DFT results

At the DFT (r2SCAN) level, Zr6CoGe2 [P-62m] shows a magnetic moment per atom of 0.10 μB per atom.
At the Boltzmann equation in r2SCAN+rVV10 level, MgAs2P2 [P41212] (temperature: 300) shows a Tr(κ$_L$)/3 at 300 K from DFT (r2SCAN) and the Boltzmann transport equation of 6.33 W/(m·K), a smallest principal value of the lattice thermal conductivity tensor at 300 K from the Boltzmann transport equation with r²SCAN of 6.23 W/(m·K), a ratio of maximum to minimum directional lattice thermal conductivity at 300 K from the Boltzmann transport equation with the r2SCAN functional of 1.02, a mean relative phonon linewidth at 300 K (BTE, r2SCAN) of 0.93 % and a ratio of coherence conductivity κ$_c$ to total lattice thermal conductivity κ$_L$ at 300 K (BTE with the r2SCAN functional) of 3.29 %.
At the DFT (r2SCAN) level, orthorhombic SrB$_2$O$_4$ [Pbcn, No. 60] shows a ρ of 3.35 g/cm³, an energy above the lowest-energy combination of other phases of 7 meV/atom and a cohesive energy (E$_{coh}$) of 6.56 eV per atom.
At the r2SCAN+U+rVV10 level, monoclinic MnAlCl$_6$ (manganese aluminum chloride) [C2, No. 5] shows a manganese site moment of 3.78 μ_B.
At the DFT (r2SCAN) level, orthorhombic Mg$_6$Ge$_2$Si [Immm, No. 71] shows an ω$_{LO}$,max of 332 cm^-1.
According to DFT (r2SCAN), cubic intermetallic Zr$_4$Nb$_3$Pb [Im-3m, No. 229] has a magnetic moment per atom of 0.41 μB per atom.
When KOs2O6 (Fd-3m) is measured, the volume is 14.25 Å³/atom (diffraction). At the DFT (r2SCAN) level, triclinic KOs$_2$O$_6$ (potassium osmium oxide) [P-1, No. 2] shows a mean atomic volume of 12.4 Å³/atom.
At the DFT (r2SCAN) level, tetragonal Zn$_4$OF$_6$ [P4$_2$/nmc, No. 137] shows a formation energy relative to the convex hull of 41 meV/atom, a cohesive energy (E$_{coh}$) of 3.65 eV per atom and a ρ of 5.45 g/cm³.
At the DFT (r2SCAN) level, orthorhombic intermetallic Y$_2$CuZn$_5$ [Cmcm, No. 63] shows a maximum ρλ over the transport axes of 30.3 ×10⁻¹⁶ Ω m².
Experimentally, TlCu2Se2 (I4/mmm) has a formation enthalpy of -118.6 kJ/mol (298 K, EMF of cells with a Cu+ solid electrolyte). At the DFT (r2SCAN) level, tetragonal TlCu$_2$Se$_2$ (thallium copper selenide) [I4/mmm, No. 139] shows an E$_f$ of -0.32 eV per atom.
At the DFT (r2SCAN) level, Ba2P2TeO9 [P-1] (at 600 K) shows a third-order anharmonic force in classically sampled thermal configurations as a percent of the harmonic force of 19, a 100 × τ$_{4ph}$⁻¹/τ$_{total}$⁻¹ for heat-carrying modes of 34 and an off-diagonal contribution to lattice thermal conductivity in percent of 46.
According to r2SCAN shifted to the HSE06 gap, orthorhombic NaF$_2$ (sodium fluoride) [Immm, No. 71] has an a-axis refractive index at 589 nm of 1.29, a refractive index for 589 nm light polarised parallel to the b-axis of 2.53 and a refractive index n$_c$ at 589 nm of 1.29.
At the DFT (r2SCAN) level, Gd2H4Te [R-3m] shows an energy separation to the next valence band of the same spin of 0.16 eV.
According to MACE-MPA-0 (machine-learned potential), monoclinic intermetallic Fe$_9$Al$_2$Ga [C2/m, No. 12] (ordered C2/m structure) has a transverse sound velocity v$_t$ of the polycrystalline aggregate of 3.068 km/s and a Debye temperature derived from elastic moduli of 445.3 K.
At the DFT (r2SCAN) level, monoclinic Fe$_2$As$_3$Te [Pm, No. 6] shows a per-atom electron population of the occupied Fe(3d) states of 7.0, a Fe 3d-band center vs. E$_F$ (occupied states) of -1.79 eV, a per-atom electron population of the occupied As(4s) states of 1.7, an As 4s-band center vs. E$_F$ (occupied states) of -10.94 eV, a per-atom electron population of the occupied As(4p) states of 3.5 and an As 4p-band center vs. E$_F$ (occupied states) of -3.38 eV.
According to DFT (r2SCAN), triclinic Ge$_2$O$_3$F$_2$ [P-1, No. 2] (temperature: 300 K) has a third-order anharmonic force in classically sampled thermal configurations as a percent of the harmonic force of 12, a 100 × τ$_{4ph}$⁻¹/τ$_{total}$⁻¹ for heat-carrying modes of 7 and an off-diagonal contribution to lattice thermal conductivity in percent of 5.